Computed values

| Formula | Symmetry | System | Method | Remark | Result | observed |
|---|---|---|---|---|---|---|
| α-lithium hexahydroaluminate | - | holes | HSE06 + SOC | - | Seebeck coefficient at 600 K and a carrier concentration of 1e+18 cm⁻³ 740 μV/K; Seebeck coefficient at 600 K and a carrier concentration of 1e+19 cm⁻³ 541 μV/K; Seebeck coefficient at 600 K and a carrier concentration of 1e+20 cm⁻³ 344 μV/K; Seebeck coefficient at 600 K and a carrier concentration of 1e+21 cm⁻³ 155 μV/K | - |
| Zr2AgGa | Fm-3m | - | DFT-r2SCAN | - | plasma frequency ω_p 1.42 eV; square root of the mean-square Fermi velocity 2.68 ×10⁵ m/s; electrical resistivity times electron MFP 71.3 ×10⁻¹⁶ Ω m² | - |
| orthorhombic ordered ZrIn₀.₅Al₀.₅ | Cmmm, No. 65 | - | AM05 | - | calculated band gap 0.00 eV | - |
| monoclinic silicon dioxide (SiO₂) | P2₁, No. 4 | +3% shear deformation between [100] and [010] | DFT-r2SCAN | - | hole effective mass (harmonic mean over directions) 2.916 m0; strain-induced change in total energy 1.167 meV/atom; shearing stress (τ) 0.823 GPa | - |
| monoclinic Sr₃Pd₄Ge₂ | C2/m, No. 12 | - | DFT-r2SCAN | metallic, and in good metals electrons carry most of the heat | K/μ 3.35; longitudinal sound velocity 3.46 km s⁻¹; transverse sound velocity 1.60 km s⁻¹; average elastic wave velocity v_m 1.80 km s⁻¹; Debye temperature T_D 187 K; minimum phonon thermal conductivity 0.45 W/(m·K) | - |
| monoclinic Cs₃In₂PuBr₉ | C2/m, No. 12 | - | r2SCAN+U | - | formation energy per atom -1.64 eV per atom | - |
| monoclinic Rb₂Am₃O₆ | C2/m, No. 12 | - | DFT-r2SCAN | - | ⟨q_Bader⟩(Rb) 0.83 e; ⟨q_Bader⟩(Am) 2.07 e; ⟨q_Bader⟩(O) -1.31 e | - |
| orthorhombic La₂MgZnTe₅ | Cmc2₁, No. 36 | substitutional Li on the Zn site (Li(Zn)), under the most favorable growth conditions for the defect | r2SCAN+rVV10 with HSE06 band edges | - | E_form at the VBM (q = 0) 0.94 eV; E_form at the VBM (q = -1) 0.96 eV | - |
| MgZn2S3 | Imm2 | S on Zn's site | DFT-HSE06 | - | E(+1/+2) - E_VBM 0.41 eV; E_CBM - E(+1/+2) 3.28 eV; E(0/+1) - E_VBM 0.70 eV; E_CBM - E(0/+1) 2.99 eV; E(-1/0) - E_VBM 2.00 eV; E_CBM - E(-1/0) 1.69 eV | - |
| orthorhombic Hf₂AlSi | Amm2, No. 38 | - | DFT-r2SCAN | - | λ⟨ω²⟩ 167.2 meV²; r2SCAN logarithmically averaged phonon energy ħω_log 16.1 meV | - |
| triclinic Mn₃HgTe₄ | P1, No. 1 | under uniaxial strain of +3% in the [010] direction | DFT-HSE06 | - | total magnetic moment per atom 0.00 Bohr magnetons per atom | - |
| B20 cobalt monosilicide | - | - | DFT-r2SCAN | - | density 6.86 g/cc; energy above the lowest-energy combination of other phases -105 meV/atom; E_coh per atom 5.18 eV per atom; DOS(E_F) 0.14 per eV per atom | density 6.506 g/cm³ (FeSi type) |
| monoclinic Zn₃AsI₂Cl | Pm, No. 6 | - | r2SCAN+rVV10 | - | formation energy per atom -0.64 eV per atom | - |
| tetragonal Ta₂CoRh | P4/mmm, No. 123 | - | DFT-r2SCAN | - | size of the Co NMR quadrupolar coupling C_Q 11.8 MHz; highest Co NQR frequency 2.54 MHz; V_zz at the Rh nucleus 3.26 ×10²¹ V/m²; rhodium electric field gradient (EFG) asymmetry parameter 0.00 | - |
| tetragonal CrPd₉Sn₂ | P4/mmm, No. 123 | - | DFT-r2SCAN | - | V_zz at the Cr nucleus 0.50 ×10²¹ V/m²; chromium electric field gradient (EFG) asymmetry parameter 0.00; size of the Cr NMR quadrupolar coupling C_Q 1.82 MHz; highest Cr NQR frequency 0.912 MHz; V_zz at the Sn nucleus -0.38 ×10²¹ V/m²; tin electric field gradient (EFG) asymmetry parameter 0.00 | - |
| monoclinic KBaLaTi₂ReO₉ | Cm, No. 8 | - | r2SCAN+U | - | density 6.44 g/cc; energy above the lowest-energy combination of other phases 84 meV/atom | - |
| rhombohedral NaAg₂BiCl₆ | R3, No. 146 | - | PET-OMat-S (machine-learned potential) | - | C44 4.88 GPa; highest Γ-point phonon frequency of the simulation cell 240.9 cm^-1; Poisson's ratio (Voigt–Reuss–Hill average) 0.400; speed of sound (longitudinal, polycrystalline) 2.827 km s⁻¹; aggregate shear-wave velocity V_S 1.156 km s⁻¹; Debye characteristic temperature from elastic data 129.7 K | - |
| orthorhombic ordered Bi₂Se₀.₅Te₂.₅ | Imm2, No. 44 | - | DFT-HSE06 | doubtful: it includes the strain energy of another functional's geometry | formation energy per atom -0.04 eV per atom | - |
| Ir₂Co₂NiAl₅ | - | (110) surface slab, ~8 Å slab cut parallel to {101} of the tetragonal parent structure, with Si occupying the outermost Al sites | DFT-PBEsol | - | electronic DOS in a window of about ±0.2 eV centered on the Fermi energy 0.505 states/eV per atom | - |
| cubic Zn₄B₆O₁₃ | I4̄3m, No. 217 | - | r2SCAN+rVV10 | - | bulk modulus B 205 GPa | bulk modulus 196 GPa (from ultrasonic elastic constants) |
| orthorhombic Ni₃InSn₂ | Cmmm, No. 65 | - | DFT-PBEsol | - | cell volume per atom 16.8 Å^3/atom | - |
| rhombohedral CaMgSe₂ | R3̄m, No. 166 | substitutional Li on the Mg site (Li(Mg)), under the most favorable growth conditions for the defect | r2SCAN with HSE06 band edges | further charges may be stable | E_form at the VBM (q = 0) 1.12 eV; E_form at the VBM (q = -1) 1.20 eV | - |
| orthorhombic molybdenum(VI) oxide (MoO₃) | Pna2₁, No. 33 | holes | r2SCAN + SOC | - | Seebeck coefficient at 600 K and a carrier concentration of 1e+18 cm⁻³ 850 μV/K; Seebeck coefficient at 600 K and a carrier concentration of 1e+19 cm⁻³ 652 μV/K; Seebeck coefficient at 600 K and a carrier concentration of 1e+20 cm⁻³ 453 μV/K; Seebeck coefficient at 600 K and a carrier concentration of 1e+21 cm⁻³ 254 μV/K | - |
| trigonal SbTeAt | P3m1, No. 156 | - | r2SCAN+rVV10 | - | V_zz at the At nucleus 42.2 ×10²¹ V/m²; astatine electric field gradient (EFG) asymmetry parameter 0.00 | - |